Computed values

| crystal | space group | system | method | remark | result | measured |
|---|---|---|---|---|---|---|
| monoclinic In2Cu3SnSb3 | Cm, no. 8 | uniaxial [010] strain of -1.5% | r²SCAN | doubtful: the k-mesh, or the interpolation on it, may be too coarse | energy difference ΔE with respect to the unstrained lattice -0.121 meV/atom; tension-positive uniaxial stress 0.130 GPa | - |
| Sc2ZnGeN4 | I-4 | - | r²SCAN | - | lowest ω_opt(Γ) (< 0 if imaginary) 176.9 cm⁻¹ | - |
| half-Heusler LiZnP | - | - | r²SCAN | - | average volume per atom 15.5 Å³ per atom | volume 16.08 Å³/atom (diffraction) |
| hexagonal Zr3Rh2IrAl3 | P-62m, no. 189 | - | r²SCAN | - | Zr 4d PDOS per atom integrated over occupied states 2.9; E_F-referenced center of mass of the occupied Zr 4d partial DOS -2.48 eV; Rh 4d PDOS per atom integrated over occupied states 8.3; E_F-referenced center of mass of the occupied Rh 4d partial DOS -3.07 eV; Ir 5d PDOS per atom integrated over occupied states 8.1; E_F-referenced center of mass of the occupied Ir 5d partial DOS -3.25 eV | - |
| tetragonal V2Fe4GeSi | P4/mmm, no. 123 | - | r²SCAN | - | shear modulus of elasticity 117 GPa; Young's modulus E 292 GPa; Poisson ratio (ν) 0.25; volumetric mass density 7.68 g/cm3; K 194 GPa; universal elastic anisotropy (A_U) 0.32 | - |
| orthorhombic AgGaS2 | - | - | r²SCAN | signs depend on the cell's orientation | nonlinear optical coefficient d33 -19.8 pm/V; nonlinear optical coefficient d31 7.21 pm/V; nonlinear optical coefficient d32 6.91 pm/V | - |
| tetragonal SrCu2O2 | I4_1/amd, no. 141 | - | r²SCAN | - | thermal pressure coefficient along the a axis at room temperature 3.1 MPa/K; compressive thermal stress along b per unit temperature rise in a fixed cell at room temperature 3.1 MPa/K; thermal pressure coefficient along the c axis at room temperature 0.86 MPa/K | - |
| monoclinic AgZnInSe3 | Cm, no. 8 | - | r2SCAN+rVV10 | - | C44 20.8 GPa; C55 17.8 GPa; C66 11.7 GPa; C15 -1.6 GPa; C25 -5.2 GPa; C35 7.1 GPa | - |